DFT results

Crystal  Symmetry  Case  Theory  Remark  Result  experiment
Pd2SnTe3  P-3m1  -  r²SCAN+rVV10  -  rigidity modulus 24.3 GPa; elastic modulus (E) 64.3 GPa; Poisson ratio (ν) 0.33; calculated density 8.15 g/cc; B 60.6 GPa; universal anisotropy factor AU 2.1  -
RaPb2(CO3)2F2  R-3m  -  r²SCAN+rVV10  -  E above hull 0.0 meV/atom; atomization energy per atom 5.41 eV atom⁻¹; calculated density 7.29 g/cc; energy of formation including the spin-orbit interaction -2.117 eV atom⁻¹  -
C  Fd-3m  Ge on C's site  HSE06  -  M_tot (q = 0) 0 μB  -
Na2AlBO4  I-4  -  HSE06+BSE  -  Eb (lowest direct exciton) 1.036 eV; n_BSE(589 nm) 1.651  -
hexagonal titanium diboride  -  -  rVV10  -  volume 8.6 Å³ per atom  volume 8.55 Å³/atom (diffraction)
Ta2NbRu3GeSi2  Amm2  -  r2SCAN  -  density of states N(E) averaged over approximately EF ± 0.4 eV 0.586 states/eV per atom  -
GdNpO4  P4/mmm  -  r2SCAN  -  rigidity modulus 79.4 GPa; elastic modulus (E) 211 GPa; Poisson ratio (ν) 0.33; calculated density 9.88 g/cc; B 203 GPa; universal anisotropy factor AU 1.4  -
Ba2NCl  R-3m  -  r²SCAN+rVV10  -  N NQCC (absolute value) 0.442 MHz; position of the highest-frequency peak in the nitrogen NQR spectrum 0.332 MHz; chlorine electric field gradient (Vzz) 1.15 ×10²¹ V/m²; η of the EFG at Cl 0.00; Cl NQCC (absolute value) 2.27 MHz; position of the highest-frequency peak in the chlorine NQR spectrum 1.13 MHz  -
La2NiSiN  P2_1/m  -  r2SCAN  -  Im ε_inter at ħω = 3 eV 9.1; Im ε_inter at ħω = 5 eV 7.5  -
YSi2(11-20) [P6/mmm]/Sb2TeSe2(0001) [R3m] interface  -  -  r²SCAN+rVV10  this method failed a lab check: work of separation  W_sep 0.538 J m⁻²  -
BaLaPd2P2  P-3m1  (11-20) surface, 6.3 Å film  HSE06  doubtful: it includes the strain energy of another functional's geometry  surface energy σ 1.11 J m⁻²  -
Ca2SiS4  Ama2  -  r2SCAN  -  elastic stiffness C11 63.8 GPa; elastic stiffness C12 23.5 GPa; elastic stiffness C13 37.6 GPa; elastic stiffness C22 67.8 GPa; elastic stiffness C23 18.7 GPa; elastic stiffness C33 92.5 GPa  -
Cd4BeS5  I-4  vanadium dopant on a Cd site  HSE06  -  (0/1+) CTL above the VBM 1.68 eV; (0/1+) CTL below the CBM 0.91 eV  -
2H-aluminum nitride  -  -  r2SCAN  -  bulk modulus 210 GPa  bulk modulus 201 GPa (ceramic, hot pressed, 1% porosity)
NbC8  P6/mmm  -  LDA  -  bulk modulus 255 GPa  -
LiSbBr4  P2/m  -  r²SCAN+rVV10 shifted to the HSE06 gap  -  refractive index at 32° from [001] at a wavelength of 589 nm 2.41; refractive index n along [010] at λ = 589 nm 2.49; real part of the refractive index at 589 nm with the electric field 13° off the a axis 2.51  -
Cu2OSe  I-42d  -  PBEsol  -  volume 14.7 Å³ per atom  -
scandium(III) telluride (Sc2Te3)  P2_1/m  electron transport  r²SCAN with spin–orbit coupling  The undoped crystal's own electrons and holes change the coefficient by 10 μV/K or more up to 10¹⁸ per cm³ at 300 K, up to 10¹⁹ at 600 K and up to 10²⁰ at 900 K, and the second set's often at heavier doping and lower temperature too. Those values, of which some even have their sign reversed, hang on the gap, and on giving electrons and holes the same relaxation time. r2SCAN usually makes a gap too narrow. HSE06 gives these bands a gap of 0.56 eV  absolute Seebeck coefficient S(T = 900 K) at doping level N = 1e+18 cm⁻³ 45 μV/K; absolute Seebeck coefficient S(T = 900 K) at doping level N = 1e+19 cm⁻³ 10 μV/K; absolute Seebeck coefficient S(T = 900 K) at doping level N = 1e+20 cm⁻³ -213 μV/K; absolute Seebeck coefficient S(T = 900 K) at doping level N = 1e+21 cm⁻³ -134 μV/K  -
Sn3TeSe3  P2_1/m  -  r²SCAN+rVV10  -  elastic stiffness C44 11.1 GPa; elastic stiffness C55 8.3 GPa; elastic stiffness C66 21.8 GPa; elastic stiffness C15 2.2 GPa; elastic stiffness C25 1.8 GPa; elastic stiffness C35 6.4 GPa  -
Y2FeB  R3m  -  r²SCAN+rVV10  -  width of the energy range where the principal components of Re ε differ in sign 0.00 eV; mean ε2 over 800–2500 nm (interband only, no Drude term) 36  -
AgGe2SiP4  Fmm2  -  r2SCAN  -  absorption cross section per unit volume of a small sphere in water from 400 to 700 nm 8.3 μm²/μm³; absorption cross section per unit volume of a small sphere in water from 700 to 1350 nm 5.0 μm²/μm³  -
Sc5CuIn4  P4/mmm  -  r2SCAN  -  rigidity modulus 39.5 GPa; elastic modulus (E) 101 GPa; Poisson ratio (ν) 0.28; calculated density 5.83 g/cc; B 75.5 GPa; universal anisotropy factor AU 1.3  -
orthorhombic Gd2TiO5  -  -  r2SCAN  -  volume 13.4 Å³ per atom  -
Cd2SnSiAs4  I-4  p-type transport  HSE06 with spin–orbit coupling  -  max. power factor/τ (T = 300 K) 8.8 ×10¹⁰ W/(m K² s); max. power factor/τ (T = 600 K) 30 ×10¹⁰ W/(m K² s); max. power factor/τ (T = 900 K) 53 ×10¹⁰ W/(m K² s)  -